Simulation summary

r2SCAN+U predicts that Mn$_{2}$Li$_{4}$Si$_{3}$O$_{10}$ in C2/c has a bulk modulus K of 86 GPa.
MACE-MPA-0 (machine-learned potential) gives Sn$_{3}$Ni$_{2}$CoPd$_{6}$ in C2/m a bulk modulus K of 142 GPa.
DFT (r2SCAN) predicts that IrO$_{2}$F in Cc has a bulk modulus K of 80 GPa.
DFT (LDA) predicts that La4As3S in Cmmm has a bulk modulus K of 80 GPa.
DFT (r2SCAN) predicts that Gd$_{2}$CCl in R-3m has a bulk modulus K of 73 GPa.
r2SCAN+U gives CrNbP$_{4}$O$_{14}$ in P1 a bulk modulus K of 71 GPa.
PET-OMAD-S (machine-learned potential) predicts that MoTi$_{2}$C$_{2}$Si in P6$_{3}$mc has a bulk modulus K of 199 GPa.
r2SCAN+rVV10 gives CaBa$_{2}$Te$_{3}$ in P-3m1 a bulk modulus K of 35 GPa.
DFT-PBEsol predicts that Zn$_{2}$CaBaGe$_{2}$ in P-3m1 has a bulk modulus K of 49 GPa.
DFT (r2SCAN) gives Sn$_{2}$Pd$_{9}$Mn in P4/mmm a bulk modulus K of 164 GPa.
DFT (r2SCAN) gives GaMn$_{2}$B$_{2}$ in Cmmm a bulk modulus K of 137 GPa.
DFT (r2SCAN) gives TiNbO3N in P21 a bulk modulus K of 220 GPa.
DFT (r2SCAN) gives Ga$_{4}$LaBa in Immm a bulk modulus K of 55 GPa.
DFT (r2SCAN) gives ThAg2 in P6/mmm a bulk modulus K of 90 GPa.
DFT (r2SCAN) predicts that Ga$_{3}$Ni$_{2}$Zr in P6/mmm has a bulk modulus K of 154 GPa.
DFT (r2SCAN) gives Ga$_{3}$AlZn$_{4}$Ca$_{2}$ in C222 a bulk modulus K of 65 GPa.
DFT (r2SCAN) gives Ca3RuO6 in R-3 a bulk modulus K of 115 GPa.
DFT-PBEsol gives PtK$_{4}$P$_{2}$S$_{8}$ in P-1 a bulk modulus K of 15 GPa.
DFT (r2SCAN) gives MgHf2Ni2 in P4/mbm a bulk modulus K of 126 GPa.
DFT (r2SCAN) predicts that LiCs$_{2}$PO$_{4}$ in Cmc2$_{1}$ has a bulk modulus K of 33 GPa.
DFT (r2SCAN) predicts that Mn11Pd21 in P4/mmm has a bulk modulus K of 152 GPa.
DFT (r2SCAN) gives Ga$_{2}$Sr$_{3}$O$_{6}$ in I4/mmm a bulk modulus K of 126 GPa.
DFT (r2SCAN) predicts that Ca4Rh7Sn6 in Im-3m has a bulk modulus K of 101 GPa.
DFT (r2SCAN) predicts that VO$_{2}$ (vanadium(IV) oxide) in C2/m has a bulk modulus K of 157 GPa. In the lab, VO2 (monoclinic M1, P21/c) shows a bulk modulus of 194 GPa (single crystal, 300 K, single-crystal XRD equation of state).
DFT (r2SCAN) predicts that GdB2C2 in P4/mbm has a bulk modulus K of 180 GPa.
DFT (r2SCAN) predicts that Mg18Zn8WO27 in R-3m has a bulk modulus K of 171 GPa.
DFT (r2SCAN) gives AlZn$_{2}$AgS$_{4}$ in I-4 a bulk modulus K of 76 GPa.
DFT (r2SCAN) gives Mn$_{3}$Nb$_{2}$Te in C2 a bulk modulus K of 126 GPa.
SevenNet-0 (machine-learned potential) predicts that AcAg2BSe4 in I222 has a bulk modulus K of 52 GPa.
r2SCAN+U predicts that Nb$_{2}$CrSr$_{3}$O$_{9}$ in P-3m1 has a bulk modulus K of 181 GPa.
DFT (r2SCAN) gives Sr$_{6}$AsP$_{2}$At$_{3}$ in C2/m a bulk modulus K of 30 GPa.
DFT-PBEsol gives rocksalt scandium monophosphide in Fm-3m a bulk modulus K of 104 GPa.